1. Li2RuIn in F-43m: GGA-PBEsol bulk modulus 82 GPa
2. SeSn in P2₁3: r²SCAN bulk modulus 8 GPa [observed: SeSn (alpha-SeSn, GeS type, orthorhombic Pnma): bulk modulus 31.1 GPa (synchrotron powder XRD in DAC)]
3. FePt₅Rh₂ in Fmmm: r²SCAN bulk modulus 245 GPa
4. BaSrMgH6 in P3m1: GGA-PBEsol bulk modulus 45 GPa
5. TaPtSe4 in P-3m1, 1 + 1 superlattice: r2SCAN+D3(BJ) bulk modulus 42 GPa
6. Cd2ZnC10N4O8H14Cl4 in P-1: HSE06 bulk modulus 17 GPa
7. HfIrNb₂O₈ in Cmmm: MACE-MPA-0 (machine-learned potential) bulk modulus 234 GPa
8. B₂Nb₃Sn₂Ti in P3m1: r²SCAN bulk modulus 152 GPa